First-principles data

| Crystal | Space group | System | experiment | Functional | Remark | Result |
|---|---|---|---|---|---|---|
| triclinic F5IRb2 | P-1, triclinic | - | - | DFT (r2SCAN) | - | energy above the ground-state hull 67 meV atom⁻¹; E_coh per atom 3.11 eV atom⁻¹; theoretical density 3.69 g/cm^3; DFT+SOC formation energy -2.220 eV atom⁻¹ |
| VB2/3C-SiC(001) contact | - | - | - | DFT (r2SCAN) | - | γ_int 2.39 J/m^2 |
| rhombohedral Li7NbO6 | R3, rhombohedral | V_Li, Wyckoff 9b, (x, y, z) = (0.02, 0.73, 0.56) | - | r2SCAN with HSE06 band edges | further charges may be stable; The perfect crystal gains by a distortion that a defect or a carrier set off in another calculation, so it is probably unstable at 0 K, and these numbers are for the undistorted form | full width at half maximum of the emission band at room temperature for electron capture at charge 0 0.76 eV |
| tetragonal Cd2MgSe4Zn | I-4, tetragonal | - | - | r2SCAN + spin-orbit coupling | - | intrinsic Seebeck coefficient at 900 K -674 uV/K |
| Cs2Na2OAt2 | I4/mmm | - | - | r2SCAN+rVV10 | - | atomic volume 35.8 Å³/atom |
| cubic Mg4Mn6O15Rb | Im-3m, cubic | - | - | r2SCAN + spin-orbit coupling | - | spin part of the magnetisation 0.86 T |
| orthorhombic Co2La7Sn3 | Cmmm, orthorhombic | - | - | DFT (r2SCAN) | - | unscreened Drude plasma energy 2.33 eV; smallest eigenvalue of the unscreened plasma frequency tensor 1.01 eV; first (lowest) plasmon energy 11.90 eV; solar absorptance αs (opaque) 45 %; light transmittance τv of a 10 nm layer 24 %; bandwidth of hyperbolic dispersion 0.00 eV |
| orthorhombic ordered Cd0.5Zn0.5S | Pmc21, orthorhombic | S_Cd | - | r2SCAN with HSE06 band edges | further charges may be stable | charge-state transition level (+/2+) referenced to the VBM 0.03 eV; charge-state transition level (+/2+) under the CBM 2.59 eV; charge-state transition level (0/+) referenced to the VBM 0.74 eV; donor ionization energy (0/+) 1.88 eV; charge-state transition level (2-/0) referenced to the VBM 1.82 eV; charge-state transition level (2-/0) under the CBM 0.79 eV |
| monoclinic Ag2CoGe2Te5 | Cm, monoclinic | - | - | r2SCAN+rVV10 | - | net magnetization 0.00 μB/atom |
| orthorhombic CuFFeO5Te | Pna21, orthorhombic | - | - | hybrid DFT (HSE06) | - | average altermagnetic spin splitting (HSE06) 0.019 eV |
| hexagonal scandium monosulphide (ScS) | P-6m2, hexagonal | at the lattice parameters of ScSe | unstrained ScS (Fm-3m): resistivity = 20 μΩ cm (300 K); unstrained ScS (rocksalt, Fm-3m): electron–phonon coupling constant = 0.61 (ceramic, by McMillan's formula, specific heat with McMillan formula) | DFT (PBEsol) | doubtful | phonon-limited in-plane resistivity ρab at room temperature 75.21 μΩ-cm; phonon contribution to the c-axis resistivity at room temperature 115.1 μΩ-cm; EPC constant λ 0.845; electronic MFP λe (T = 300 K) 1.395 nm |
| rhombohedral FeGe2Rh4 | R-3m, rhombohedral | (01-12) face, outermost layer Fe, subsurface 2 Rh and, on the other side, outermost layer 2 Rh, subsurface 2 Ge | - | DFT (r2SCAN) | - | surface energy γ̄ (mean of top and bottom surfaces) 1.90 J/m^2; mean surface stress (fxx + fyy)/2 (tension positive) 1.5 N/m |
| tetragonal La2MgPd3Si4 | P-4m2, tetragonal | - | - | DFT (r2SCAN) | - | minimum Pd–Si interatomic distance 2.45 angstrom; minimum Mg–Si interatomic distance 2.63 angstrom; minimum La–Si interatomic distance 3.24 angstrom |
| monoclinic scandium metaphosphate (ScP3O9) | Cc, monoclinic | - | - | DFT (r2SCAN) | - | electron effective mass along c 9.8 m₀; electron effective mass along [010] 25 m₀; electron effective mass perpendicular to the bc plane 27 m₀ |
| tetragonal AgCu2NbSe4 | P-42m, tetragonal | H_i | - | r2SCAN+rVV10 with HSE06 band edges | - | zero-phonon line (ZPL) for electron capture at q = +1 1.12 eV; lattice relaxation energy for electron capture by the +1 charge state 0.45 eV; emission peak energy for radiative electron capture in charge state +1 0.67 eV; full width at half maximum of the emission band at room temperature for electron capture at charge +1 0.37 eV |
| pyrite-type OsS2 | Pa-3 | holes | - | r2SCAN + spin-orbit coupling | The undoped crystal's own electrons and holes change the coefficient by 10 μV/K or more up to 10²⁰ per cm³ at 300 K, up to 10²¹ at 600 K and up to 10²¹ at 900 K, and the second set's often at heavier doping and lower temperature too. Those values, of which some even have their sign reversed, hang on the gap, and on giving electrons and holes the same relaxation time. r2SCAN usually makes a gap too narrow. HSE06 gives these bands a gap of 0.67 eV | thermoelectric power at room temperature and a carrier density of 1e+18 cm⁻³ -87 uV/K; thermoelectric power at room temperature and a carrier density of 1e+19 cm⁻³ 24 uV/K; thermoelectric power at room temperature and a carrier density of 1e+20 cm⁻³ 264 uV/K; thermoelectric power at room temperature and a carrier density of 1e+21 cm⁻³ 133 uV/K |